Calculated properties

When sodium aluminum molybdate (P3̄m1) is calculated with r2SCAN, the volume per atom is 13.9 A^3/atom. Measurements on NaAlMo2O8 (C2/c) find a volume of 14.07 Å³/atom (diffraction).
When Be1 F4 Mg1 (I4̄) is calculated with PBE, the crystallographic density D_x is 1.49 g/cc, the energy above the lowest-energy combination of other phases is 53 meV per atom and the E_coh is 4.98 eV atom⁻¹.
When sodium nitrite (Imm2) (+1% biaxial strain parallel to (010), zero out-of-plane strain) is calculated with r2SCAN (remark: doubtful), the m_h* (harmonic average over directions) is 9.060 m0.
When Hg1 S2 Zn1 (P3m1) is calculated with Stillinger-Weber (force field), the elastic constant C44 is 22.94 GPa, the Poisson's ratio (Voigt–Reuss–Hill average) is 0.354, the polycrystalline longitudinal sound velocity is 4.499 km s⁻¹, the aggregate shear-wave velocity V_S is 2.139 km s⁻¹ and the θ_D from the mean sound velocity is 254.5 K.
When Cu1 Gd2 Mn1 O6 (P2₁/c) is calculated with r2SCAN, the volume per atom is 11.2 A^3/atom.
We ran r2SCAN on Nb1 Ru1 Ta1 W1 (F4̄3m) and found that its K_0 is 257 GPa.
We ran r2SCAN on Cr2 N5 Sr2 (C2/c) and found that its crystallographic density D_x is 4.48 g/cc, its energy above the lowest-energy combination of other phases is 34 meV per atom, its E_coh is 4.72 eV atom⁻¹ and its D(E_F) is 0.30 per eV per atom.
We ran r2SCAN on Fe2HfAl (Fm-3m) and found that its total magnetic moment per atom is 0.00 μB per atom.
We ran r2SCAN+rVV10, for the best-conducting or the mean polarisation on AlB2-type BaGa₂ (remark: above a zero of ε1 at 0.77 eV that is too damped to count) and found that its lowest plasmon energy (best-conducting or mean polarization) is 2.01 eV.
When Fe1 Sb1 V1 (F4̄3m) is calculated with PBEsol, the formation enthalpy is -0.27 eV atom⁻¹.
When Ir2 Ni1 Ta1 (P4/mmm) is calculated with r2SCAN, the crystallographic density D_x is 18.54 g/cc, the energy above the lowest-energy combination of other phases is 41 meV per atom, the E_coh is 7.29 eV atom⁻¹ and the D(E_F) is 0.39 per eV per atom.
When Ag1 Al2 Ga1 O5 (P3m1) is calculated with HSE06, the calculated band gap E_g is 3.28 eV.
When LaZn (Pm-3m) is calculated with PBE, the volume per atom is 26.6 A^3/atom. In the lab, it shows a volume of 26.37 Å³/atom (diffraction).
We ran r2SCAN on Be3 Br1 F5 (C2) and found that its crystallographic density D_x is 2.43 g/cc and its energy above the lowest-energy combination of other phases is 26 meV per atom.
We ran vdW-DF-cx on Pb2 S6 Ta3 (R3m) and found that its volume per atom is 20.6 A^3/atom.
When Cu3 Mg3 Pd4 Pt2 (Pmmm) (spin-paired calculation) is calculated with r2SCAN, the formation enthalpy is -0.50 eV atom⁻¹.
When the (010) surface plane of Ga2 In1 P1 Sb2 (Imm2) (4.3 Å thin film) is calculated with HSE06, the surface ionisation energy is 4.86 eV.
When Au1 La1 Te1 (Pnma) is calculated with r2SCAN, the formation enthalpy is -1.34 eV atom⁻¹.
When a free-standing 2D crystal of S2 Se4 Sn3 (C2/m) (2L) is calculated with PBE+D3(BJ), the cleavage energy E_cl is 0.35 J/m2.
We ran r2SCAN+rVV10 on the (001) surface plane of As5 Cs2 Rh3 Ru3 (Imm2) and found that its surface energy σ is 0.50 J/m2.
We ran r2SCAN on BOF (Pmn21) and found that its formation enthalpy is -2.72 eV atom⁻¹. Experimentally, B3O3F3 (phase not stated) has a formation enthalpy of -2454 kJ/mol (298.15 K, solution calorimetry).
When Nb1 O8 Sc1 Ta1 Y1 (P2) is calculated with PBEsol, the ε_s is 27.5.
When zirconium titanate (I4̄m2) is calculated with r2SCAN, the crystallographic density D_x is 4.37 g/cc, the energy above the lowest-energy combination of other phases is 56 meV per atom and the E_coh is 7.10 eV atom⁻¹. When ZrTiO4 (orthorhombic, Pbcn) is measured, the density is 5.15 g/cm³ (theoretical density from unit cell).
When Au2 Ba1 Mg2 (I4/mmm) is calculated with phonons alone in r2SCAN, at 300 K, the electron λ_mfp (300 K, r2SCAN) is 12.0 nm.
When Cu1 I1 O6 Sr1 (R3) is calculated with r2SCAN+rVV10, the crystallographic density D_x is 4.94 g/cc, the energy above the lowest-energy combination of other phases is 46 meV per atom and the E_coh is 3.93 eV atom⁻¹.
When BaCO3 (P41212) is calculated with r2SCAN, the crystallographic density D_x is 4.36 g/cc, the energy above the lowest-energy combination of other phases is 44 meV per atom and the E_coh is 6.04 eV atom⁻¹. When BaCO3 (γ (orthorhombic), Pnma) is measured, the density is 4.28 g/cm³.
When Sr2CrOsO6 (Pmma) is calculated with r2SCAN+U, the volume per atom is 11.9 A^3/atom.
We ran PBEsol on YGa2 (P6/mmm) and found that its N(E) within ~0.2 eV of E_F is 0.415 states/eV per atom, its Fermi velocity averaged over the Fermi surface is 6.362 10⁵ m/s, its G_VRH is 58.95 GPa, its VRH Young's modulus is 142.4 GPa, its elastic constant C11 is 190.3 GPa and its elastic constant C12 is 55.14 GPa.
We ran LDA on fcc iridium and found that its elastic constant C44 is 294.8 GPa, its directionally averaged bare plasma frequency is 10.98 eV, its direction-averaged ρλ is 3.615 10⁻¹⁶ Ω m², its Poisson's ratio (Voigt–Reuss–Hill average) is 0.240, its polycrystalline longitudinal sound velocity is 5.659 km s⁻¹ and its aggregate shear-wave velocity V_S is 3.308 km s⁻¹. Experimentally, it has a C44 of 256 GPa (single crystal, 300 K), a Poisson's ratio of 0.26, a longitudinal speed of sound of 5.416 km/s (cubic, 0 K) and a transverse speed of sound of 3.29 km/s (polycrystal). Experimentally, Ir (Fm-3m) has a product of resistivity and mean free path of 3.8 10⁻¹⁶ Ω m² (film, 295 K, by Fuchs' model, Fuchs-Sondheimer fit of resistivity against thickness).
We ran HSE with 33% exact exchange on Li-doped CuInSe₂ (10^18 cm⁻³) grown at 600 °C with an anion share of 1 and a Cu share of 0.76 and found that its acceptor ionization energy is 0.0386 eV and its supersaturation expressed as a chemical potential difference is -0.658 eV.
When Cu (Fm-3m) (at 6 GPa) is calculated with SCAN, the N(E) within ~0.2 eV of E_F is 0.279 states/eV per atom and the Fermi velocity averaged over the Fermi surface is 11.52 10⁵ m/s.
When L12 PtAu₃ (+1% [111] uniaxial strain, lateral dimensions fixed) is calculated with MACE-MPA-0 (machine-learned potential), the strain energy per atom is 1.152 meV per atom and the uniaxial stress (tension positive) is 2.090 GPa.